FeCoSb (F-43m, No. 216), double counting: fixed, bands: r2scan, kelvin: 600 / r2SCAN+DMFT at 600 K with a fixed double counting / magnetic ions' share of the states at the poorer edge of the gap by DMFT, taken as 0 if there is no gap or a wide band sets it: 0.00 % / mean lasting moment of the Fe atoms by DMFT: 2.50 μB
K3La3ZrO8 (R-3m) / r2SCAN shifted to the HSE06 gap / refractive index at long wavelengths: 1.82 / electronic permittivity: 3.33 / refractive index at 589 nm: 1.86 / birefringence at long wavelengths: 0.126 / birefringence at 589 nm: 0.136 / Abbe number: 36
Y4GeBi2 (I-42d, No. 122) / r2SCAN+rVV10 / volume: 28 Å³/atom
AgSnGeS4 (Imma, No. 74) / HSE06 / calculated band gap with spin-orbit coupling: 0.00 eV
Sc4PtZnGa2 (R-3m) / r2SCAN / states at Fermi level with spin-orbit coupling: 0.41 per eV per atom
Ba3In4Ge4 (Immm, No. 71) / r2SCAN / resistivity times mean free path along worst axis: 40.8 ×10⁻¹⁶ Ω m²
Ta3Nb2W (Cmmm) / r2SCAN-L / calculated band gap: 0.0 eV
Pd4Se(001) (P-42_1c)/NaCl(100) (Fm-3m) interface / r2SCAN+rVV10 with HSE06 band edges (remark: this method failed a lab check: a barrier's change between two metals on one substrate) / electron barrier: 2.67 eV / hole barrier: 4.02 eV
cubic antiperovskite Sr3SnO, +1.6% strain applied along the [001] axis / AM05 / energy relative to the unstrained cell: 1.647 meV/atom / uniaxial stress, positive in tension: 1.253 GPa
NbO2 (P2_1/c, No. 14) / r2SCAN / formation energy: -2.8 eV/atom [expt.: NbO2 (I41/a): formation enthalpy = -796.6 kJ/mol (298 K)]
V2Fe2Co2GeSi (P-4m2) / r2SCAN / magnetic moment: 0.5 μB/atom
Mg3(BO3)2 (Pnnm), Al on Mg's site, site 2a at 0 0 0, in the growth that favours it most / r2SCAN with HSE06 band edges (remark: further charges may be stable) / formation energy with Fermi level at valence band top (charge +1): -3.35 eV
CoAl(BO3)2 (P21/c) / DD-r2SCANH / calculated band gap: 4.6 eV
chalcopyrite CdSiP2 / optB88-vdW / longitudinal speed of sound: 5.73 km/s / transverse speed of sound: 3.16 km/s / Debye temperature: 374 K [expt.: Debye temperature = 282 K (chalcopyrite)]
GdNiO3 (R-3c, No. 167) / r2SCAN+U / formation energy: -2.4 eV/atom
C6H5NO3 (P21/m), at 1 GPa / TPSS / calculated band gap: 2.8 eV
K2Cr2AsSe6 (C2/m, No. 12) / HSE06 / calculated band gap: 0.6 eV
Sr2MnWO6(010) slab (P2_1/c, No. 14), outermost layer O, subsurface O / r2SCAN+U / moment within spheres of topmost atoms (Mn): 3.97 μB
CaAu2Zn2 (I4/mmm, No. 139) / r2SCAN / states at the Fermi level per eV per atom of its element (Ca 3d): 0.53 / states at the Fermi level per eV per atom of its element (Au 5d): 0.055 / states at the Fermi level per eV per atom of its element (Zn 3d): 0.005
ordered Pd3Te0.5Se0.5 (Amm2, No. 38) / r2SCAN / interband ε2 (3 eV): 12 / interband ε2 (5 eV): 5.7
MgSc2S4(110) (Fd-3m) grown on CuGaS2(110) (I-42d) / r2SCAN+rVV10 / work of separation: 0.646 J/m² / shortest distance across: 2.28 Å / interface dipole: -0.700 eV
Cu3Se8 (R-3, No. 148) / r2SCAN / wavelength (dip in reflectance): 610 nm / reflectance (dip in reflectance): 21 %
AgSn2 (Fm-3m, No. 225) / PBEsol / lowest optical phonon at the zone centre (negative if imaginary): 95.24 cm⁻¹
AgInTeSe (Cc, No. 9) / r2SCAN+rVV10 / formation energy: -0.4 eV/atom
NaI (Fm-3m) / AM05 / isotropic shear modulus: 8.07 GPa / isotropic Young's modulus: 20.3 GPa / isotropic Poisson's ratio: 0.259 / elastic constant C11: 28.2 GPa / elastic constant C12: 7.0 GPa / elastic constant C13: 7.0 GPa [expt.: shear modulus = 8.6 GPa (rock salt, single crystal, 295 K, Hill average of single-crystal constants, ultrasonic pulse), Young's modulus = 21.85 GPa (NaCl structure, polycrystal, 298 K, Voigt-Reuss-Hill average of single-crystal constants, from single-crystal elastic constants), Poisson's ratio = 0.27 (cubic, 293 K, polycrystal average from single-crystal data), C11 = 29.31 GPa (single crystal, 293 K, ultrasonic), C12 = 9.12 GPa (300 K)]
Mg3YTe4 (Cmmm, No. 65), under biaxial strain of +1% in the (001) plane / PBEsol / density of states within about 0.2 eV of the Fermi level: 0.368 states/eV per atom / energy relative to the unstrained cell: 1.338 meV/atom / mean in-plane stress, positive in tension: 0.906 GPa
BaGa2B2O7 (Cmcm, No. 63) / r2SCAN / hole mass (along b): 2.5 m_e / hole mass (along c): 6.7 m_e / hole mass (along a): 8.3 m_e
BaC2O4·2H2O (P2_1/c, No. 14), neutral V_C, 4e (0.21, 0.7, 0.42), C-rich environment / r2SCAN+rVV10 / formation energy: 3.0 eV
HfTiAg (P4/nmm, No. 129) / r2SCAN / formation energy: 0.0 eV/atom
Ta6Mo(31-1) slab (C2/m, No. 12) / r2SCAN+rVV10 / work function: 4.9 eV
LaZnIn3 (I-4m2) / r2SCAN / unscreened plasma energy of free electrons: 3.57 eV / least unscreened plasma energy over polarisations: 2.83 eV / lowest plasmon: 11.73 eV / plasmonic quality −ε1/ε2 at 633 nm: 0.10 / sunlight absorbed by an opaque piece: 37 % / daylight through a 10 nm film: 16 %
Sr12As5N2 (C2/m, No. 12) / r2SCAN+rVV10 / states at the Fermi level: 0.22 per eV per atom